Calculated properties

compound & space group & system & method & remark & V/N [Å^3/atom] & measured \\
\hline
RuFe$_{2}$H$_{6}$ & I4/mmm & - & r²SCAN & - & 7.1 & - \\
BiSbTe3 & R3m & - & HSE06+D3 & - & 31.4 & - \\
PbMgSe2 & P3m1 & - & rev-vdW-DF2 & - & 28.9 & - \\
merenskyite (PdTe$_{2}$) & - & -3% axial strain in the [11-20] direction & WC & - & 24.3 & unstrained PdTe2 (P-3m1): volume 23.90 Å³/atom (113 K, diffraction) \\
Zn$_{2}$CaSb$_{2}$ & P-3m1 & under 0.5 GPa & r²SCAN & - & 25.2 & Zn2CaSb2 (P-3m1) at ambient pressure: volume 25.50 Å³/atom (diffraction) \\
rock-salt LiF & - & ε$_{biax}$ = -1% in the (111) plane & GGA-PBEsol & - & 7.9 & unstrained LiF (Fm-3m): volume 8.17 Å³/atom (diffraction) \\
CdBa$_{2}$Br$_{6}$ & P-62m & - & r²SCAN+rVV10 & - & 29.9 & - \\
rock-salt TaC & Fm-3m & - & r²SCAN & - & 11.1 & volume 11.04 Å³/atom (diffraction) \\
AgUO$_{6}$P & P4/nmm & - & r²SCAN & - & 20.9 & - \\
FeCa$_{4}$O$_{5}$ & R-3m & - & r²SCAN+U+rVV10 & - & 12.8 & - \\
Mo$_{2}$HgPbS$_{4}$ & P3m1 & - & r²SCAN & - & 21.9 & - \\
NaCsAsH & P3m1 & - & r²SCAN+rVV10 & - & 28.4 & - \\
zinc-blende InSb & F-43m & - & DFT-LDA & - & 33.3 & volume 33.85 Å³/atom (diffraction) \\
Li2PNS2 & Cmc21 & - & r²SCAN & - & 15.8 & - \\
Al$_{2}$BaCsSi$_{2}$ & P-3m1 & - & r²SCAN & - & 30.3 & - \\
AlCu$_{2}$Ti$_{3}$ & Pmmn & +2.4% axial strain in the [010] direction & EAM (force field) & doubtful: it relaxed to a cell whose proportions differ from the given one's by over 8% & 15.7 & - \\